Q: What does DFT-PBE give for orthorhombic Ba₂Ir₂N₃F₃ (space group Fmm2) (remark: doubtful)?
A: The unit cell dimension b is 13.74 Å.

Experimentally, NaNO2 (Imm2) has a = 3.642, b = 5.375, c = 5.653 Å (diffraction, on the paper's own axes). Experimentally, unstrained NaNO2 (β, Imm2) has a density of 2.168 g/cm³ (298 K).
Task: estimate the DFT-r2SCAN result for ferroelectric sodium nitrite (under biaxial strain of -1% in the (010) plane).
Answer: unit cell dimension b 5.410 Å, unit-cell parameter c 5.442 Å, crystallographic density D_x 2.274 g/cm^3, mean distance to the closest neighbouring atom 1.554 Å, longest Na bond length in the first coordination shell 2.514 Å and ε_zz (z normal to the (010) plane) 0.494 %